DFT results

## rhombohedral SrSnN2 in R-3m
HSE06 hybrid DFT results
calculated smallest direct gap: 2.29 eV
crystallographic density Dx: 6.83 g/cc

## trigonal AmCmO3 in P3m1
HSE06 hybrid DFT results
calculated smallest direct gap: 3.13 eV

## tetragonal RaIBr in P4/nmm
HSE06 hybrid DFT results
calculated smallest direct gap: 4.56 eV

## monoclinic sodium sulphate in C2
HSE06 hybrid DFT results
calculated smallest direct gap: 6.95 eV
crystallographic density Dx: 2.41 g/cc
experiment: Na2SO4 (thenardite, Fddd): density = 2.664 g/cm³ (298 K)

## orthorhombic copper gallium telluride in C222
HSE06 hybrid DFT results
calculated smallest direct gap: 1.15 eV
experiment: CuGaTe2 (chalcopyrite, I-42d): band gap = 1.2 eV (300 K)

## rhombohedral Li2PbTeO6 in R3
HSE06 hybrid DFT results
calculated smallest direct gap: 2.64 eV

## orthorhombic potassium tetrafluoroindate in Cmc2_1
HSE06 hybrid DFT results
calculated smallest direct gap: 6.47 eV

## tetragonal cesium azide
HSE06 hybrid DFT results
calculated smallest direct gap: 5.49 eV

## monoclinic NaGaH3 in C2/m
HSE06 hybrid DFT results
calculated smallest direct gap: 3.96 eV
crystallographic density Dx: 2.33 g/cc

## orthorhombic Li2TlCl3 in Immm
HSE06 hybrid DFT results
calculated smallest direct gap: 4.86 eV

## RbCrSe in P4/nmm
HSE06 hybrid DFT results
calculated smallest direct gap: 0.41 eV

## trigonal CuScS2 in P3m1
HSE06 hybrid DFT results
calculated smallest direct gap: 2.76 eV
crystallographic density Dx: 3.89 g/cc
energy above the lowest-energy combination of other phases: -27 meV per atom
experiment: smallest direct gap = 2.3 eV (optical absorption)

## CuMgI3 in C222
HSE06 hybrid DFT results
calculated smallest direct gap: 3.51 eV

## tetragonal AgAlSi2P4 in I-42m
HSE06 hybrid DFT results
calculated smallest direct gap: 1.41 eV

## monoclinic LiBaFeSe3 in C2/m
HSE06 hybrid DFT results
calculated smallest direct gap: 2.27 eV
crystallographic density Dx: 4.61 g/cc

## monoclinic TlTaOI4 in C2
HSE06 hybrid DFT results
calculated smallest direct gap: 1.63 eV

## orthorhombic Ba2MnS3 in Pnma
HSE06 hybrid DFT results
calculated smallest direct gap: 2.78 eV

## trigonal CaMgAsI in P3m1
HSE06+D3 results
calculated smallest direct gap: 3.03 eV
crystallographic density Dx: 3.90 g/cc

## WO2Br2 in Cc
HSE06+D3 results
calculated smallest direct gap: 2.32 eV
crystallographic density Dx: 5.72 g/cc
energy above the lowest-energy combination of other phases: -33 meV per atom

## TlCd2GaTe4 in I-42m
HSE06 hybrid DFT results
calculated smallest direct gap: 1.04 eV

## cubic Cs4MgI6 in Im-3m
HSE06 hybrid DFT results
calculated smallest direct gap: 4.45 eV

## PdBrCl in P-1
HSE06 hybrid DFT results
calculated smallest direct gap: 2.46 eV

## tetragonal BaIn2Te4 in I-4
HSE06 hybrid DFT results
calculated smallest direct gap: 2.05 eV

## monoclinic GaAlS3 in Cc
HSE06 hybrid DFT results
calculated smallest direct gap: 3.46 eV